{"formula": "Li2NaP", "sg": "Fm-3m", "xc": "PET-OMat-S (machine-learned potential)", "softest optical mode frequency at q = 0 (negative if unstable) [cm-1]": 180.7}
{"formula": "Ti5Mg", "sg": "P-6m2", "case": "at 10 GPa", "xc": "r²SCAN", "softest optical mode frequency at q = 0 (negative if unstable) [cm-1]": 44.81}
{"formula": "GaIrMg", "sg": "I4mm", "case": "+2% biaxial strain in the (001) plane", "xc": "r²SCAN", "softest optical mode frequency at q = 0 (negative if unstable) [cm-1]": 157.6}
{"formula": "CrNb3", "sg": "Immm", "xc": "HSE", "softest optical mode frequency at q = 0 (negative if unstable) [cm-1]": 157.9}
{"formula": "AgLaPbSeTe2", "sg": "Cmcm", "xc": "r²SCAN", "softest optical mode frequency at q = 0 (negative if unstable) [cm-1]": -31.63}
{"formula": "YNiMnZn", "sg": "R3m", "xc": "HSE", "softest optical mode frequency at q = 0 (negative if unstable) [cm-1]": 93.24}
{"formula": "GaPSSe3", "sg": "P1", "case": "on the lattice of GaAsSSe3", "xc": "HSE", "softest optical mode frequency at q = 0 (negative if unstable) [cm-1]": 53.88}
{"formula": "Ca2PdNiZn", "sg": "Imm2", "case": "at 5 GPa", "xc": "PET-MAD-S 1.6 (machine-learned potential)", "softest optical mode frequency at q = 0 (negative if unstable) [cm-1]": 109.9}
{"formula": "ZnLiCsO2", "sg": "P3m1", "xc": "MACE-MPA-0 (machine-learned potential)", "softest optical mode frequency at q = 0 (negative if unstable) [cm-1]": 59.63}
{"formula": "NbMo2C2", "sg": "R-3m", "xc": "r²SCAN", "softest optical mode frequency at q = 0 (negative if unstable) [cm-1]": 103.7}
{"formula": "MoV6", "sg": "R-3", "xc": "r²SCAN", "softest optical mode frequency at q = 0 (negative if unstable) [cm-1]": 154.2}
{"formula": "Cr2S3 (chromium(III) sulfide)", "sg": "R-3c", "xc": "r²SCAN", "softest optical mode frequency at q = 0 (negative if unstable) [cm-1]": 171.1}
{"formula": "Hf3PtS7Te", "sg": "R3m", "xc": "GGA-PBEsol", "softest optical mode frequency at q = 0 (negative if unstable) [cm-1]": 59.30}
{"formula": "Ga3In3As2Sb4", "sg": "Pmm2", "xc": "r²SCAN", "softest optical mode frequency at q = 0 (negative if unstable) [cm-1]": 33.95, "average lattice thermal conductivity at room temperature [W m-1 K-1]": 9.027, "direction-averaged lattice contribution to the thermal conductivity at room temperature with every element isotopically pure [W m-1 K-1]": 9.094}
{"formula": "Ti2AgAl3", "sg": "P3m1", "xc": "PET-OMat-S (machine-learned potential)", "softest optical mode frequency at q = 0 (negative if unstable) [cm-1]": 47.63}
{"formula": "AgCNS", "sg": "Pnnm", "case": "-0.75% biaxial strain in the (001) plane", "xc": "MACE-MPA-0 (machine-learned potential)", "softest optical mode frequency at q = 0 (negative if unstable) [cm-1]": 19.60}
{"formula": "GaPt2Fe", "sg": "P4/mmm", "xc": "PET-OMat-S (machine-learned potential)", "softest optical mode frequency at q = 0 (negative if unstable) [cm-1]": 49.90}
{"formula": "Au3In2As5", "sg": "R3m", "case": "on the lattice of In2Au3Sb5", "xc": "MACE-MPA-0 (machine-learned potential)", "softest optical mode frequency at q = 0 (negative if unstable) [cm-1]": 21.36}
{"formula": "ordered CaCuSi0.5Ge0.5", "sg": "P-6m2", "case": "on the lattice of Ca2Zn2SiGe", "xc": "HSE12+SOC", "softest optical mode frequency at q = 0 (negative if unstable) [cm-1]": 76.21}
{"formula": "NbRhSi", "sg": "F-43m", "xc": "PET-OMAD-S (machine-learned potential)", "softest optical mode frequency at q = 0 (negative if unstable) [cm-1]": 252.7, "average lattice thermal conductivity at room temperature [W m-1 K-1]": 36.41, "direction-averaged lattice contribution to the thermal conductivity at room temperature with every element isotopically pure [W m-1 K-1]": 36.55}
{"formula": "Ga2PtRhCa", "sg": "P4/nmm", "xc": "MACE-MPA-0 (machine-learned potential)", "softest optical mode frequency at q = 0 (negative if unstable) [cm-1]": 41.62}
{"formula": "K3ClBr2", "sg": "P-3m1", "case": "at 0.5 GPa", "xc": "DFT-LDA", "softest optical mode frequency at q = 0 (negative if unstable) [cm-1]": 68.91, "⟨ε_∞⟩": 2.714, "static refractive index n(0) averaged over directions": 1.647, "double refraction (n_e − n_o)": -0.002}
{"formula": "ordered Hf2In0.5Ga0.5C", "sg": "P-6m2", "xc": "GGA-PBEsol", "softest optical mode frequency at q = 0 (negative if unstable) [cm-1]": 49.91, "phonon-induced electrical resistivity parallel to the basal plane at room temperature [micro-ohm cm]": 10.68, "ρ_c (phonon-limited, 300 K) [micro-ohm cm]": 69.24, "λ": 0.201, "average distance an electron travels between collisions at room temperature [nm]": 12.76}
{"formula": "L12-ordered PtFe3", "case": "+1.5% biaxial strain in the (111) plane", "xc": "MEAM (force field)", "softest optical mode frequency at q = 0 (negative if unstable) [cm-1]": 137.9}
{"formula": "TeBiBr", "sg": "P3m1", "measured": "thermal conductivity = 1.3 W/(m K) (295 K, less the electrons' part, experimental lattice part)", "xc": "PET-OMat-S+D3(BJ) (machine-learned potential)", "softest optical mode frequency at q = 0 (negative if unstable) [cm-1]": 76.80, "average lattice thermal conductivity at room temperature [W m-1 K-1]": 2.124, "lattice thermal conductivity perpendicular to the c axis at room temperature [W m-1 K-1]": 2.810, "c-axis component of the lattice thermal conductivity tensor at room temperature [W m-1 K-1]": 0.750, "direction-averaged lattice contribution to the thermal conductivity at room temperature with every element isotopically pure [W m-1 K-1]": 2.139}
{"formula": "MoNAs", "sg": "C2/m", "xc": "GGA-PBEsol", "softest optical mode frequency at q = 0 (negative if unstable) [cm-1]": 108.6}
{"formula": "Ge2N2O", "sg": "Cmc21", "case": "+2% uniaxial strain along [010], other dimensions held", "measured": "Ge2N2O (phase not stated): refractive index = 1.8 (film, GeO2 layer nitrided by long ammonia anneal)", "xc": "r²SCAN", "softest optical mode frequency at q = 0 (negative if unstable) [cm-1]": 143.8, "⟨ε_∞⟩": 3.830, "static refractive index n(0) averaged over directions": 1.957}
{"formula": "Ce2O2S", "sg": "P-3m1", "case": "on the lattice of Sm2O2S", "xc": "GGA-PBEsol", "softest optical mode frequency at q = 0 (negative if unstable) [cm-1]": 116.1}
{"formula": "Pd5Ti3", "sg": "P4/mmm", "case": "+1.6% biaxial strain in the (110) plane", "xc": "GGA-PBEsol", "softest optical mode frequency at q = 0 (negative if unstable) [cm-1]": 62.03}
{"formula": "ZnSrBa2", "sg": "P4/mmm", "xc": "GGA-PBEsol", "softest optical mode frequency at q = 0 (negative if unstable) [cm-1]": 48.91, "phonon-induced electrical resistivity parallel to the basal plane at room temperature [micro-ohm cm]": 49.09, "ρ_c (phonon-limited, 300 K) [micro-ohm cm]": 77.94, "λ": 0.463, "average distance an electron travels between collisions at room temperature [nm]": 4.031}
{"formula": "OsNb11", "sg": "Immm", "case": "at 12 GPa", "xc": "GGA-PBEsol", "softest optical mode frequency at q = 0 (negative if unstable) [cm-1]": 122.7}
{"formula": "KLiGa2S4", "sg": "I-4", "xc": "GGA-PBEsol", "softest optical mode frequency at q = 0 (negative if unstable) [cm-1]": 81.71, "⟨ε_∞⟩": 4.941, "static refractive index n(0) averaged over directions": 2.223, "double refraction (n_e − n_o)": -0.060}